First-principles data

GaCoMn2 (space group Imm2) by DFT (r2SCAN) => volume 13.1 Å3/atom
L12 Ir3Hf by LAK => volume 15.7 Å3/atom; vs measured: volume = 15.23 Å³/atom (diffraction)
zinc-blende BP, at 8 GPa by DFT (LDA) => volume 10.8 Å3/atom; vs measured: BP (F-43m) at ambient pressure: volume = 11.77 Å³/atom (diffraction)
SnCaBa (space group Pnma) by r2SCAN+rVV10 => volume 37.5 Å3/atom
Pt2LaSi2 (space group P4/nmm) by DFT-PBEsol => volume 17.9 Å3/atom
RhPb2F7 (space group P21/c) by DFT (r2SCAN) => volume 14.6 Å3/atom; vs measured: volume = 14.57 Å³/atom (diffraction)
LuRu3C (space group Pm-3m) by DFT (r2SCAN) => volume 13.8 Å3/atom
TlYTe2 (space group R-3m) by DFT (LDA) => volume 31.7 Å3/atom
NaMgFeF6 (space group R3) by r2SCAN+U => volume 12.5 Å3/atom
Al2Li (space group P4/nmm) by DFT-PBEsol => volume 17.9 Å3/atom
Ga2AlSbAs2 (space group I-4m2) by DFT-PBEsol => volume 24.7 Å3/atom
ZnPt2Ca2 (space group C2/c) by DFT (r2SCAN) => volume 21.1 Å3/atom
Au2Ba4Li (space group P3m1) by DFT (r2SCAN) => volume 44.5 Å3/atom
BeK4As2 (space group R-3m) by r2SCAN+rVV10 => volume 33.7 Å3/atom; vs measured: volume = 34.33 Å³/atom (diffraction)
AlNaSe2 (space group I4/mcm) by HSE06+D3 => volume 21.2 Å3/atom; vs measured: AlNaSe2 (C2/c): volume = 24.88 Å³/atom (diffraction)
LuLa3O4Cl4 (space group P4mm) by hybrid DFT (HSE06) => volume 18.8 Å3/atom
BaRbSi4 (space group C2221) by DFT (r2SCAN) => volume 25.7 Å3/atom
Hf2ZrTiN4 (space group P4mm) by DFT (r2SCAN) => volume 11.3 Å3/atom
CoNbSi (space group F-43m) by DFT (r2SCAN) => volume 14.6 Å3/atom
Ge2SiN4 (space group I-42d) by MACE-MPA-0+D3(BJ) (machine-learned potential) => volume 10.9 Å3/atom
Be11C4N2 (space group Pm) by r2SCAN+rVV10 => volume 7.0 Å3/atom
GeSiO4 (space group Cmmm) by rigid-ion Morse (force field) => volume 8.9 Å3/atom
NaBaBr3 (space group Pnma) by DFT (r2SCAN) => volume 30.8 Å3/atom
CdCSe3 (space group R-3c) by DFT-PBEsol => volume 22.9 Å3/atom